DFT results

LDA gives Sn6Te4S5 (P1, triclinic) (remark: doubtful: it includes the strain energy of another functional's geometry) a ΔHf of -0.37 eV per atom.
mBEEF predicts that GaNi2Ag (P4/mmm, tetragonal) has a ΔHf of -0.11 eV per atom.
optB86b-vdW gives BiTe (P-3m1) a ΔHf of -0.19 eV per atom. Experimentally, BiTe (P-3m1) has a formation enthalpy of -34 kJ/mol (298 K, EMF of concentration cells).
r2SCAN+U gives Na3PuCl8 (P2) a ΔHf of -1.82 eV per atom.
r²SCAN predicts that Hf12RbB27 (P6/mmm, hexagonal) has a ΔHf of -0.91 eV per atom.
r²SCAN gives CuRhNi (P21/m, monoclinic) a ΔHf of 0.04 eV per atom.
r2SCAN-L predicts that H2CdF4 (C2/m, monoclinic) (remark: doubtful: it includes the strain energy of another functional's geometry) has a ΔHf of -1.92 eV per atom.
r²SCAN gives Y2PdPt4Al3 (P-4m2) a ΔHf of -1.12 eV per atom.
PBEsol+D3(BJ) gives GaInS2 (Ima2, orthorhombic) (remark: doubtful: it includes the strain energy of another functional's geometry) a ΔHf of -0.59 eV per atom.
r2SCAN+SOC gives RuNbTa2N4 (Pmm2, orthorhombic) a ΔHf of -0.80 eV per atom.
HSE06 predicts that Al4Rh2Ru (Cmmm, orthorhombic) (remark: doubtful: it includes the strain energy of another functional's geometry) has a ΔHf of -0.99 eV per atom.
r²SCAN gives Ti2NbSb (Ama2) a ΔHf of -0.41 eV per atom.
r2SCAN+U gives CrMnOF2 (P1, triclinic) a ΔHf of -2.50 eV per atom.
r²SCAN predicts that CsPaV2O8 (P-3m1) has a ΔHf of -2.95 eV per atom.
r²SCAN gives Ga10Hf11 (I4/mmm, tetragonal) a ΔHf of -0.56 eV per atom.
r2SCAN+rVV10 predicts that ZnMgSi2P4 (Pc, monoclinic) has a ΔHf of -0.44 eV per atom.
r²SCAN gives SnPdNiY (F-43m, cubic) a ΔHf of -0.63 eV per atom.
PBE0 gives CdEuGeS4 (Ama2, orthorhombic) a ΔHf of -1.11 eV per atom.
r²SCAN gives Ni6TiSi (Fm-3m, cubic) a ΔHf of -0.40 eV per atom.
r2SCAN+rVV10 predicts that La6SbSe5 (C2/m) has a ΔHf of -2.15 eV per atom.
AM05 predicts that CoPtSr2Si2 (P-4m2, tetragonal) (remark: doubtful: it includes the strain energy of another functional's geometry) has a ΔHf of -0.62 eV per atom.
optB86b-vdW gives Bi4GeTe7 (P-3m1, trigonal) a ΔHf of -0.20 eV per atom. Experimentally, it has a formation enthalpy of -191 kJ/mol, or -0.165 eV/atom.
r²SCAN predicts that Y2IrPt3Al4 (P-4m2) has a ΔHf of -1.17 eV per atom.
rVV10 predicts that Pb4(BO3)2(SO4) (P21/c) has a ΔHf of -1.78 eV per atom.
PET-OMat-S (machine-learned potential) predicts that Nb6CrOsRu4 (Immm) has a ΔHf of -0.16 eV per atom.
rev-vdW-DF2 gives chiolite (Al3Na5F14) a ΔHf of -3.36 eV per atom. Measurements on it find a formation enthalpy of -7580 kJ/mol (298 K, thermochemical tables).
rev-vdW-DF2 predicts that Sn3S4Te2 (P-3m1, trigonal) has a ΔHf of -0.31 eV per atom.
HSE06 gives TiNiP (Pnma) (remark: doubtful: it includes the strain energy of another functional's geometry) a ΔHf of -1.18 eV per atom.
r²SCAN gives TlDy6Si2 (Immm, orthorhombic) a ΔHf of -0.59 eV per atom.
r2SCAN+U predicts that Co2MgO3 (Cmc21, orthorhombic) has a ΔHf of -1.79 eV per atom.
r²SCAN gives Li3AsO4 (Pmn21, orthorhombic) a ΔHf of -2.09 eV per atom. As measured, Li3AsO4 (Pmn21) has a formation enthalpy of -1702.4 kJ/mol (298.15 K).
LDA predicts that CuCo2MnN (P4/mmm, tetragonal) (remark: doubtful) has a ΔHf of -0.20 eV per atom.